{"compound": "HgS₂", "space_group": "Pnnm, no. 58", "method": "r2SCAN meta-GGA", "computed direct band gap [eV]": 1.57}
{"compound": "Sr(N₃)₂", "space_group": "Fddd, no. 70", "method": "HSE06 hybrid DFT", "computed direct band gap [eV]": 5.00, "computed fundamental gap including spin–orbit effects [eV]": 4.96}
{"compound": "ordered Cs₂.₅Na₀.₅As", "space_group": "P6₃/mmc, no. 194", "method": "HSE06 hybrid DFT", "computed direct band gap [eV]": 0.83, "computed fundamental gap including spin–orbit effects [eV]": 0.49}
{"compound": "V₃ICl₇", "space_group": "P3m1, no. 156", "method": "HSE06 hybrid DFT", "computed direct band gap [eV]": 0.88}
{"compound": "CaTiO₃", "space_group": "P4mm, no. 99", "method": "HSE06 hybrid DFT", "computed direct band gap [eV]": 4.48, "computed fundamental gap including spin–orbit effects [eV]": 3.76, "measured": "CaTiO3 (Pnma): band gap 3.5 eV (approximate value); CaTiO3 (orthorhombic perovskite, Pnma): smallest direct gap 3.5 eV (Gamma-Gamma, approximate)"}
{"compound": "K₂AgYBr₆", "space_group": "P2₁/c, no. 14", "method": "HSE06 hybrid DFT", "computed direct band gap [eV]": 4.75, "computed fundamental gap including spin–orbit effects [eV]": 4.49}
{"compound": "C₁₀H₂₈Co₂N₂O₁₈", "space_group": "P1̄, no. 2", "method": "HSE06 hybrid DFT", "computed direct band gap [eV]": 4.95}
{"compound": "EuMoO4", "space_group": "I41/a", "method": "HSE06 hybrid DFT", "computed direct band gap [eV]": 0.89}
{"compound": "BaScIrO₆", "space_group": "P312, no. 149", "method": "HSE06 hybrid DFT", "computed direct band gap [eV]": 1.36}
{"compound": "Ge4Te3Se", "space_group": "R3m", "method": "GW (G0W0@r2SCAN)", "computed direct band gap [eV]": 0.52, "QP weight at the VBM": 0.76, "Z factor at the conduction band edge": 0.76}
{"compound": "M'-TbTaO₄", "method": "HSE06 hybrid DFT", "remark": "4f levels left out", "computed direct band gap [eV]": 6.13, "measured": "TbTaO4 (C2/c): band gap 4.0 eV (optical transmittance)"}
{"compound": "HgCdIn₂I₄", "space_group": "C2/m, no. 12", "method": "HSE06 hybrid DFT", "computed direct band gap [eV]": 1.86, "computed fundamental gap including spin–orbit effects [eV]": 1.13, "computed direct band gap with SOC [eV]": 1.82}
{"compound": "BaCaLaSbO₆", "space_group": "P1̄, no. 2", "method": "HSE06 hybrid DFT", "computed direct band gap [eV]": 5.61, "computed fundamental gap including spin–orbit effects [eV]": 5.38, "computed direct band gap with SOC [eV]": 5.61}
{"compound": "ZrTeSe2", "space_group": "P21/c", "method": "HSE06 hybrid DFT", "computed direct band gap [eV]": 1.30, "computed fundamental gap including spin–orbit effects [eV]": 1.01}
{"compound": "MgUI6", "space_group": "P-31m", "method": "HSE06 hybrid DFT", "computed direct band gap [eV]": 2.45}
{"compound": "CoMnO3", "space_group": "C2/m", "method": "HSE06 hybrid DFT", "computed direct band gap [eV]": 2.06}